Calculated properties

CTGS (Ca₃Ga₃TaSi₂O₁₄) by r2SCAN → heat capacity Cv at 50 K 71 J/(mol K), heat capacity Cv at 100 K 179 J/(mol K), heat capacity Cv at 200 K 324 J/(mol K), heat capacity Cv at 298 K 412 J/(mol K), heat capacity Cv at 600 K 518 J/(mol K), heat capacity Cv at 1000 K 552 J/(mol K); vs experiment: heat capacity 450.6 J/(mol K) (single crystal, 300 K)
Mg₃PdGa₂Al₃ [P-62m] by r2SCAN → energy above the convex hull 0.0 meV per atom, cohesion energy 3.18 eV/atom, Fermi-level density of states 0.39 per eV per atom, Sommerfeld constant without mass enhancement 8.19 mJ/(mol K²), density 4.16 g/cc
Sc3CoIn [P63/mmc] by PBEsol+DMFT → Sommerfeld coefficient γ 13.725 mJ/(mol K²)
Zr₃Se [P4₂/n] by r²SCAN, quasi-harmonic to first order, at constant pressure, with the electrons' part, if any → CP (r²SCAN, T = 300 K) 98.4 J/(mol K)
melt-quenched amorphous Sb₅₀Ga₁₃Ge₇S₃₀ by r²SCAN+rVV10 (remark: a learned potential made the glass; the alloy has partly unmixed) → vibrational entropy at 300 K 4.73 k_B per atom, E_ZPE 28.8 meV per atom
NbS2 [R-3m], at 1.5 GPa by PBEsol+DMFT → Sommerfeld coefficient γ 4.875 mJ/(mol K²); vs experiment: NbS2 (P63/mmc): Sommerfeld coefficient 18.39 mJ/(mol K²) (below 10 K, from the heat capacity, on a polycrystal)
MoNi₄ [I4/m] by PBEsol+DMFT → Sommerfeld coefficient γ 18.925 mJ/(mol K²)
Nb₄MoS₈ [P6₃/mmc] by r2SCAN → energy above the convex hull 9 meV per atom, cohesion energy 5.48 eV/atom, Fermi-level density of states 0.13 per eV per atom, Sommerfeld constant without mass enhancement 4.0 mJ/(mol K²), density 5.03 g/cc